First-principles data

1. Y₄HfP₅ (I4/mmm): r2SCAN daylight transmission at 10 nm thickness 38 %, width of the hyperbolic region 0.00 eV, mean ε2 over 800–2500 nm (interband only, no Drude term) 3.4
2. Sr₂CuGe (P2₁/m): r2SCAN modulus of rigidity 19.2 GPa, Young's modulus of elasticity 47.3 GPa, negative ratio of transverse to axial strain 0.24, ρ 4.43 g cm⁻³, bulk modulus (K) 26.7 GPa, universal anisotropic index 1.4
3. In₃Al₂P₃Sb₂ (Cm): HSE06 calculated direct gap Eg,dir 1.186 eV
4. C54 TiGe2 (Fddd), -1% biaxial strain in the (100) plane: r2SCAN cell length a 5.067 angstrom, b 8.539 angstrom, lattice parameter c 8.645 angstrom, ρ 6.859 g cm⁻³, average distance from each atom to its closest neighbor 2.598 angstrom, smallest first-neighbour distance of titanium 2.598 angstrom [expt.: TiGe2 (Fddd): a = 8.611, b = 5.031, c = 8.789 Å (powder XRD, on the paper's own axes); unstrained TiGe2 (TiSi2 type, Fddd): density = 6.69 g/cm³ (X-ray)]
5. CuBSe₂ (Pna2₁), vacancy on the Cu sublattice (V_Cu), in the growth that favours it most: r2SCAN with HSE06 band edges E_f(q = 0, EF = E_VBM) 0.33 eV, E_f(q = -1, EF = E_VBM) 0.40 eV
6. BaAg2 (P6/mmm), (10-11) surface, ending in Ag over Ba: r2SCAN γ_surf 0.52 J/m2
7. double perovskite Sr₂MgMoO₆ (I4/m), Mg antisite on the Sr site (Mg_Sr): HSE06 (+2/0) thermodynamic transition level above the valence band edge 0.92 eV, (+2/0) thermodynamic transition level below the conduction band edge 2.63 eV
8. MnAu5 (P4/mmm): r2SCAN Fermi-level density of states g(EF) in the presence of SOC 0.32 per eV per atom
9. MgS (F4̄3m): r2SCAN high-frequency dielectric constant ε∞ (r2SCAN) 3.76 [expt.: MgS (rock salt, Fm-3m): electronic permittivity = 5.1]
10. TiVW (P3m1): r2SCAN modulus of rigidity 71.2 GPa, Young's modulus of elasticity 188 GPa, negative ratio of transverse to axial strain 0.32, ρ 10.2 g cm⁻³, bulk modulus (K) 177 GPa, universal anisotropic index 0.19
11. film of monoclinic SrSiO₃ (111̄) on orthorhombic TaVO₅ (100): r2SCAN+rVV10 with HSE06 band edges valence band step from TaVO₅ to SrSiO₃ 0.599 eV, conduction band step from TaVO₅ to SrSiO₃ 3.56 eV
12. La₈Ag₂Zn (C2/m): r2SCAN stiffness matrix element C44 21.7 GPa, stiffness matrix element C55 10.6 GPa, stiffness matrix element C66 16.8 GPa, stiffness matrix element C15 -1.2 GPa, stiffness matrix element C25 -2.9 GPa, stiffness matrix element C35 -1.4 GPa
13. Li3N (P6/mmm): r2SCAN pressure coefficient of the highest-frequency mode 20.6 cm-1/GPa, −d ln ω_max/d ln V 1.70, minimum mode Grüneisen parameter γ_min (ω ≥ 50 cm-1) -0.22, elastic bulk modulus 56 GPa
14. ZnGa₂Te₃Se (P1): r2SCAN refractive index n for polarisation along θ = 59° from z, φ = −49° from x 2.869, refractive index n for polarisation along θ = 80° from z, φ = 47° from x 2.942, refractive index n for polarisation along θ = 33° from z, φ = 152° from x 2.980
15. Sr₂NiPt₃Al₄ (P4̄m2): r2SCAN volume-normalised absorption cross-section of a small spherical particle in water over 400–700 nm 28 μm²/μm³, volume-normalised absorption cross-section of a small spherical particle in water over 700–1350 nm 5.1 μm²/μm³
16. ordered Sr₀.₂₅Ca₀.₇₅O (Pm3̄m): r2SCAN proportion of the positive part of the thermal expansion coefficient α at 300 K cancelled by phonons with Grüneisen parameter γ < 0, from the r2SCAN functional 0.00 %, mean linear thermal expansion coefficient at 300 K within the full quasi-harmonic approximation (r2SCAN) 14.0 10⁻⁶/K
17. SnB₂S₄ (P2₁/c): r2SCAN slope of Eg versus pressure -142 meV/GPa, calculated hydrostatic deformation potential of the gap (dE_g/dlnV) 4.85 eV, calculated slope of the minimum direct gap vs. ln(V/V0) 4.31 eV, bulk modulus (K) 34.1 GPa
18. La4Zn3In (R-3m): r2SCAN density of states at the Fermi level 1.20 per eV per atom
19. ScNi₄Au (F4̄3m): r2SCAN with spin–orbit coupling spin part of the magnetisation 0.19 T
20. TbPt₂Si₂ (I4/mmm): r2SCAN real relative permittivity (n² − k²) at 633 nm -2.9, Im(ε) at 633 nm 12
21. Ti₃STe₅ (P3m1), +2% biaxial strain in the (0001) plane: r2SCAN+D3(BJ) density of states N(E) averaged over approximately EF ± 0.2 eV 0.416 states/eV per atom, strain-induced change in total energy 6.316 meV per atom, mean in-plane stress σ∥ (positive = tensile) 1.865 GPa
22. Rb₂Pd₃S₄ (Fmmm): r2SCAN per-axis rms displacement of Rb atoms from equilibrium at 298 K 0.178 angstrom, per-axis rms displacement of Pd atoms from equilibrium at 298 K 0.130 angstrom, per-axis rms displacement of S atoms from equilibrium at 298 K 0.141 angstrom
23. KCuPaSe₄ (P2₁/m): r2SCAN+rVV10 modulus of the copper nuclear quadrupole coupling e²Qq/h 22.7 MHz, maximum copper nuclear quadrupole resonance (NQR) frequency 12.1 MHz
24. FeTa₂S₆ (Cm): r2SCAN+rVV10 electron effective mass along a 1.2 m_e, electron effective mass along [010] 1.9 m_e, electron effective mass perpendicular to the ab plane 4.3 m_e
25. Sc₃AgAl (Cmcm): r2SCAN ρ 4.27 g cm⁻³
26. Ca₂Nb₂O₇ (C2/m): r2SCAN shifted to the HSE06 gap long-wavelength index of refraction 1.85, high-frequency dielectric constant 3.42, index of refraction n for 589 nm light 1.88, double refraction at long wavelengths 0.046, optical anisotropy Δn (589 nm) 0.046, Abbe number 36 [expt.: Ca2Nb2O7 (phase not stated): refractive index = 2.16 (single crystal, middle principal value)]
27. Cu3Au-type MnNi₃: vdW-DF net spin moment 1.16 μB per atom [expt.: saturation moment per atom = 1.015 μB (ordered, annealed 3 weeks at 470 C, extrapolated to infinite field and 0 K, specific magnetization)]
28. YAgSi (P6̄2m): r2SCAN volume-normalised absorption cross-section of a small spherical particle in water over 400–700 nm 11 μm²/μm³, volume-normalised absorption cross-section of a small spherical particle in water over 700–1350 nm 4.0 μm²/μm³
29. CaRe₂O₈ (P3̄m1): r2SCAN+D3(BJ) (remark: doubtful) lattice parameter c 5.004 angstrom
30. Zn2GeTe4 (I-42m): r2SCAN+rVV10 compression modulus 35 GPa
31. ordered In₀.₅Al₀.₅N (I4̄2d), -1.5% uniaxial strain along [001], other dimensions held: PBEsol strain-induced change in total energy 2.189 meV per atom, tension-positive uniaxial stress -3.337 GPa
32. MoNiIr (P2₁/m): r2SCAN (remark: metallic, and in good metals electrons carry most of the heat) K/μ 2.46, longitudinal wave velocity 5.64 km s⁻¹, transverse speed of sound 2.90 km s⁻¹, average elastic wave velocity vm 3.24 km s⁻¹, Debye temperature 407 K, κ_min 1.1 W/m-K